Computed values

Formula & Space group & Case & lab value & Theory & Remark & Result \\
\hline
Li2PdH4 & Cmce & - & - & r²SCAN & - & calculated lowest direct bandgap 1.55 eV \\
tetragonal platinum monosulfide & P4$_2$/mmc, tetragonal & ε_[001] = -1.5%, uniaxial & unstrained PtS (P42/mmc): volume = 18.36 Å³/atom (diffraction) & revTPSS & - & V/N 18.6 Å3/atom \\
NaNbS2 & P-6m2 & - & NaNbS2 (P63/mmc): volume = 17.81 Å³/atom (diffraction) & r2SCAN+rVV10 & - & V/N 17.8 Å3/atom \\
orthorhombic lithium aluminum selenide & Pna2$_1$, orthorhombic & - & - & r²SCAN & - & V/N 23.3 Å3/atom \\
trigonal K$_3$H$_2$ & P-3m1, trigonal & - & - & rev-vdW-DF2 & - & magnetization M 0.00 Bohr magnetons per atom \\
YNbO4 & P-4m2 & - & YNbO4 (monoclinic fergusonite, C2/c): band gap = 4.56 eV (powder, 300 K, diffuse reflectance) & GW (G0W0 from PBE) & - & calculated direct gap E$_g$,dir 3.246 eV \\
Tl2AgCuTe2 & P21/m & - & - & r2SCAN+rVV10 & - & heat of formation -0.20 eV/atom \\
tetragonal MgTi$_{10}$H$_8$ & I4/mmm, tetragonal & - & - & GGA-PBE & - & volumetric mass density 4.15 g/cc; E$_{hull}$ (compound itself excluded from the hull) 55 meV atom⁻¹; energy of cohesion 4.07 eV/atom; D(E$_F$) 0.95 per eV per atom \\
Tl2HfI6 & P-3 & - & - & r2SCAN+rVV10 & - & volumetric mass density 6.19 g/cc; E$_{hull}$ (compound itself excluded from the hull) 29 meV atom⁻¹; energy of cohesion 3.14 eV/atom \\
NaAlSi & P4/nmm & - & a = 4.135, c = 7.379 Å (diffraction) & GGA-PBEsol & - & a 4.104 Å; lattice parameter c 7.294 Å; volumetric mass density 2.110 g/cc; average nearest-neighbor distance 2.744 Å; shortest Al nearest-neighbour distance 2.560 Å; maximum first-shell Al–neighbour separation r$_{max}$ 2.560 Å \\
enargite (Cu$_3$AsS$_4$) & - & - & smallest direct gap = 1.44 eV (optical and photocurrent spectra) & r²SCAN & - & calculated lowest direct bandgap 0.16 eV \\
monoclinic Na$_3$DyCl$_6$ & P2$_1$/c, monoclinic & - & volume = 25.48 Å³/atom (293 K, diffraction) & r2SCAN+rVV10 & - & V/N 24.2 Å3/atom \\
rhombohedral Eu$_2$InN & R-3m, rhombohedral & - & - & r²SCAN & - & magnetization M 3.53 Bohr magnetons per atom \\
trigonal LuMn$_5$Bi$_6$ & P-31m, trigonal & - & - & r²SCAN & - & volumetric mass density 9.17 g/cc; E$_{hull}$ (compound itself excluded from the hull) 61 meV atom⁻¹; energy of cohesion 2.98 eV/atom; D(E$_F$) 0.26 per eV per atom \\
tetragonal CsMnBi & P4/nmm, tetragonal & - & - & r2SCAN+rVV10 & - & calculated band gap 0.97 eV \\
2H-silicon carbide & - & -0.75% equibiaxial strain in (10-10) & - & EDIP (force field) & - & strain energy per atom 1.785 meV atom⁻¹; mean in-plane stress σ$_∥$ (positive = tensile) -3.731 GPa \\
CaThF6 & P-6 & - & - & PBE0 & - & heat of formation -4.25 eV/atom \\
gamma-TeO2 & P212121 & - & - & r2SCAN, static, by perturbation theory & - & powder average of the second-order non-linear coefficient d at zero frequency 0.57 pm/V; largest static nonlinear optical coefficient d for parallel polarisations 0.78 pm/V \\
tetragonal CaGa$_2$Al$_2$ & I4/mmm, tetragonal & - & - & anisotropic Eliashberg theory in PBEsol & - & superconducting critical temperature T$_c$ (anisotropic Migdal–Eliashberg) 0.7 K \\
orthorhombic scandium oxyhydroxide & Pmn2$_1$, orthorhombic & - & - & r2SCAN, of the electrons alone, at long wavelengths & - & RI 1.954; birefringence Δn 0.059 \\
cubic Er$_2$MgZr & Fm-3m, cubic & - & - & r²SCAN & 4f moments left out & magnetization M 0.00 Bohr magnetons per atom \\
monoclinic Hg$_2$ZnTe$_3$ & C2, monoclinic & - & - & PET-OMat-S (machine-learned potential) & - & lowest Γ-point phonon frequency excluding acoustic modes (imaginary reported as negative) 23.74 cm^-1 \\
NaCl-type barium telluride & - & 2 GPa & - & PBE+D4 & - & calculated direct gap E$_g$,dir 1.807 eV \\
tetragonal U$_9$Si$_2$C$_8$ & I4/mmm, tetragonal & - & - & GGA-PBE & - & heat of formation -0.16 eV/atom \\